## MgNbO6Ta(100) surface (P-421m), t_film = 7.1 Å
HSE06@PBE results
remark: doubtful: the step to a band edge, which was taken from another method's bands, may not hold here
calculated band gap: 4.83 eV

## Al2K2O7Sb2 (R-3m)
r2SCAN meta-GGA results
calculated band gap: 4.17 eV

## BN, (110) film, about 9 Å thick, with In for the outermost B
DFT (PBE) results
calculated band gap: 0.00 eV

## NaTcO3 (Pm-3m)
r2SCAN meta-GGA results
calculated band gap: 0.00 eV

## ordered Hf0.75Zr0.25Se2 (C2/m), +2% equibiaxial strain in (100), other strain components zero
PBE+D3(BJ) results
calculated band gap: 0.31 eV

## Rb2CaSnPo4 (I-42m)
HSE06 hybrid DFT results
calculated band gap: 1.41 eV

## rock-salt GaTe (Fm-3m)
r2SCAN meta-GGA results
calculated band gap: 0.00 eV
measured: GaTe (monoclinic layered, C2/m): band gap = 1.66 eV (photoluminescence)

## Ag2AlGaTe4 (I-4)
DFT (PBEsol) results
calculated band gap: 0.65 eV

## rutile O2Sn, -3% equibiaxial strain in (001), other strain components zero
DFT (PBEsol) results
calculated band gap: 1.54 eV
measured: unstrained O2Sn (rutile, P42/mnm): band gap = 3.7 eV

## O2Ti (P42/mnm), with the lattice vectors of GeO2
HSEsol results
calculated band gap: 3.43 eV
measured: unstrained O2Ti (rutile, P42/mnm): band gap = 3.0 eV

## ScZr (C2/m)
r2SCAN meta-GGA results
calculated band gap: 0.00 eV

## KRhS2 (R-3m)
DFT (PBE) results
calculated band gap: 0.97 eV